Table 8. Atomic electron affinity of some elements
Element	EA (eV)
Ru	1.05
Rh	1.14
Pd	0.56
Ag	1.30